[r2SCAN] NbFeP [Pnma]: volume = 13 Å³/atom
[PBE] La3 N6 Ta2 [I4/mmm, no. 139]: volume = 15 Å³/atom; vs experiment: volume = 15.38 Å³/atom (293 K, diffraction)
[r2SCAN+rVV10] Co2 In1 Na1 S4 [P-3m1, no. 164]: volume = 19 Å³/atom
[r2SCAN+rVV10] molybdenum pentoxide [P-1, no. 2]: volume = 14 Å³/atom
[r2SCAN] Fe3 Ti1 [Pm-3m, no. 221]: volume = 13 Å³/atom
[HSE06] hexagonal zinc telluride [P6₃mc, no. 186]: volume = 29 Å³/atom; vs experiment: volume = 27.59 Å³/atom (diffraction)
[r2SCAN] Fe3Si [Pm-3m]: volume = 12 Å³/atom; vs experiment: Fe3Si (Fm-3m): volume = 11.34 Å³/atom (diffraction)
[PBEsol] L10 AuCu [P4/mmm]: volume = 14 Å³/atom; vs experiment: volume = 14.39 Å³/atom (diffraction)
[LDA] L12 AuCu3 [Pm-3m]: volume = 12 Å³/atom; vs experiment: volume = 13.08 Å³/atom (diffraction)
[r2SCAN] Ag2HgBr4 [P-42m]: volume = 32 Å³/atom
[r2SCAN] Sr2PdPtP2 [Imm2]: volume = 22 Å³/atom
[SCAN] rocksalt lanthanum nitride: volume = 19 Å³/atom; vs experiment: volume = 18.62 Å³/atom (diffraction)
[Tersoff (force field)] ordered Ge₀.₂₅Si₀.₇₅ [P-4m2, no. 115], -2.4% (001) biaxial strain: volume = 20 Å³/atom
[CHGNet 0.3.0 (machine-learned potential)] Cu3Au-type ScPt₃: volume = 16 Å³/atom; vs experiment: volume = 15.50 Å³/atom (diffraction)
[r2SCAN] Li1 Ni6 Si4 [P-6m2, no. 187]: volume = 12 Å³/atom
[r2SCAN] Ba3 Ca1 Mo1 O7 [P2/m, no. 10]: volume = 16 Å³/atom